First-principles data

Mg2NiRuGe2 (space group #72) / DFT-HSE06 / computed electronic band gap: 0.00 eV
La4MgSi3O13 (space group #173), at T = 600 K / DFT-r2SCAN / cubic anharmonic force as a percentage of the harmonic force at classical thermal displacements: 20 / Γ_4ph as a percentage of Γ_total for heat-carrying phonons: 17 / tunnelling contribution as a percentage of thermal conductivity: 59
(NH4)2MoF6 (space group P-3m1) / r2SCAN+U+rVV10 / local magnetic moment on Mo: 1.11 μ_B
MgZn3S4 (space group C2/m), on the lattice of MgCd3S4 / LC-ωPBE / computed minimum vertical band gap: 7.086 eV; vs experimental value: Zn0.75Mg0.25S (alloy, P63mc): band gap = 3.95 eV (film, 300 K, optical transmission)
Ba6SnPb2Ge3 (space group #5) / DFT-r2SCAN / ΔH_f: -0.74 eV per atom
Zr2Pd4ZnAl (space group #164) / DFT-r2SCAN / optical reflectivity R at 450 nm: 46 % / optical reflectivity R at 550 nm: 42 % / optical reflectivity R at 633 nm: 34 % / optical reflectivity R at 650 nm: 35 %
SrLa2O4 (space group Pnma) / DFT-r2SCAN / one-dimensional rms displacement of Sr atoms at 0 K: 0.044 angstrom / one-dimensional rms displacement of La atoms at 0 K: 0.034 angstrom / one-dimensional rms displacement of O atoms at 0 K: 0.064 angstrom
Bi5Ti2O12 (space group #12) / Meep, on r2SCAN / polarization extinction ratio (PER) of the wire grid at 365 nm: 14.4 dB / WGP transmittance at 365 nm: 74 %
Mg2Pd2Au (space group #36) / DFT-r2SCAN / density of states at the Fermi energy including spin-orbit interaction: 0.26 per eV per atom
fcc Cu(100)/antiperovskite K3OI(100) interface, lattice match 2 / r2SCAN+rVV10 / shortest interatomic distance across the interface: 1.95 angstrom / interface dipole: 3.43 eV
Ga2AlP2Bi (space group I-4m2) / evGW0@r2SCAN / computed electronic band gap: 0.74 eV
K2PtNp3O12 (space group R-3m) / r2SCAN+U / electric field gradient (EFG) V_zz at potassium nuclei: -0.057 ×10²¹ V/m² / quadrupole asymmetry parameter for potassium: 0.02 / K NQCC (absolute value): 0.083 MHz / K NQR frequency ν_NQR (highest line): 0.041 MHz
BaTeSe4 (space group C2/c) / r2SCAN+rVV10 / average Bader volume per Ba atom: 28.6 Å³ / average Bader volume per Te atom: 35.2 Å³ / average Bader volume per Se atom: 30.6 Å³
YbAl3(BO3)4 (space group #155) / DFT-r2SCAN / local magnetic moment on Yb: 0.94 μ_B
BaSrCu2Se2F2 (space group #99) / DFT-r2SCAN / hole effective mass in the ab plane: 0.70 m₀
Cu5O4(PO4)2 (space group #2) / r2SCAN shifted to the HSE06 gap / computed absorption threshold measured from the band-gap energy: 0.03 eV / direct optical absorption onset E_onset at 10 μm⁻¹: 1.84 eV / 589 nm absorption coefficient due to k-conserving transitions: 9.6 per μm / maximum theoretical PV efficiency for a 0.5-micrometer-thick absorber (direct absorption only): 27.5 %